r2SCAN gives Ru2HfSb in P4/mmm an atomic volume of 16.6 Å³/atom.

SCAN+rVV10 gives Te2P2Se in C2/m an atomic volume of 24.4 Å³/atom.

r²SCAN+rVV10 predicts that Bi3Te4O10Cl5 in C2/m has a ratio of bulk to shear moduli (K/G) of 2.30, a longitudinal sound velocity of 3.61 km/s, a transverse sound velocity of 1.89 km/s, an average elastic wave velocity vm of 2.11 km/s, a T_Debye of 238 K and a theoretical minimum κL of 0.59 W m-1 K-1.

TM predicts that a Be(Al) center in ordered Ga0.75Al0.25P0.25As0.75 in Pc (1/4 substitution) (remark: doubtful: it includes the strain energy of another functional's geometry) has a substitution energy E_sub of 0.69 eV.

r2SCAN predicts that KBa3RuO6 in R-3c has a TN of 28 K, a T_MFA of 36 K, a paramagnetic Curie temperature θp of -36 K, a spin-wave bandwidth of 6.3 meV and a highest magnon speed of 3.6 km/s.

r²SCAN+rVV10 gives AgCu2AsTe4 in I-42m a bulk resistivity times mean free path along the axis where the product is largest of 107 ×10⁻¹⁶ Ω m².

r²SCAN+rVV10 predicts that CoSi2(110) [Fm-3m] on top of IrO2(110) [P42/mnm] has a work of separation W_sep of 3.05 J/m², a shortest distance across the interface of 1.78 Å and a contact potential difference Φ(CoSi2) − Φ(IrO2) of -0.993 eV.

r2SCAN gives YbFe4P12 in Im-3 an elastic stiffness constant C11 of 338 GPa, an elastic stiffness constant C12 of 69.1 GPa and an elastic stiffness constant C44 of 122 GPa.

r²SCAN with spin–orbit coupling predicts that holes in Bi2ZnZrO6 in R3 has a thermoelectric power at 600 K and a carrier density of 1e+18 cm⁻³ of 822 uV/K, a thermoelectric power at 600 K and a carrier density of 1e+19 cm⁻³ of 624 uV/K, a thermoelectric power at 600 K and a carrier density of 1e+20 cm⁻³ of 425 uV/K and a thermoelectric power at 600 K and a carrier density of 1e+21 cm⁻³ of 226 uV/K.

HSE06 predicts that Na3UF8 in I4/mmm has a calculated lowest direct bandgap of 3.35 eV.

r²SCAN+rVV10 gives Li3VSe4 in P-43m a density ρ of 2.86 g/cm3, a formation energy with respect to competing phases of 59 meV/atom and an E_coh of 3.64 eV per atom.

DD-r²SCANH+SOC gives ordered GaTe0.5Se0.5 in P-6m2 (uniaxial [11-20] strain of -1.2%) a calculated band gap of 1.23 eV. Measurements on GaTe0.5Se0.5 (alloy, monoclinic, C2/m) find a band gap of 1.8 eV (nanostructure, photoluminescence).

r²SCAN+rVV10 with HSE06 band edges gives a Cd(Te) center in ordered Mg0.25Cd0.75Te in I-42m (remark: further charges may be stable) a number of unpaired spins in charge state +2 of 0.00, a number of unpaired spins in charge state 0 of 0.00 and a number of unpaired spins in charge state -1 of 1.

r²SCAN+rVV10 gives Ti2PTe2 in R-3m a ħω_p (intraband, unscreened) of 3.21 eV, a lowest principal unscreened plasma frequency of 1.62 eV, a ħω of the lowest plasmon of 18.59 eV, an αs (opaque sample) of 53 %, a light transmittance τv of a 10 nm layer of 26 % and a spectral extent of optical hyperbolicity of 0.00 eV.

r2SCAN predicts that CoNi in R-3m has an EFG tensor eigenvalue Vzz for Co of 0.85 ×10²¹ V/m², a Co-site field-gradient asymmetry parameter of 0.00, a Co quadrupolar coupling constant CQ (absolute value) of 8.63 MHz, a highest-frequency Co NQR line of 1.85 MHz, an EFG tensor eigenvalue Vzz for Ni of 0.67 ×10²¹ V/m² and a Ni-site field-gradient asymmetry parameter of 0.00.

r2SCAN predicts that Mg8Ag2In in Imm2 has a plasma energy of 5.45 eV, a Fermi velocity vF (rms) of 8.91 ×10⁵ m/s, a ρλ of 15.6 ×10⁻¹⁶ Ω m², a plasma frequency along the direction where it is lowest of 4.92 eV, a Drude plasma energy (maximum over directions) of 6.08 eV and a product of resistivity and electron mean free path along the most favourable axis of 13.1 ×10⁻¹⁶ Ω m².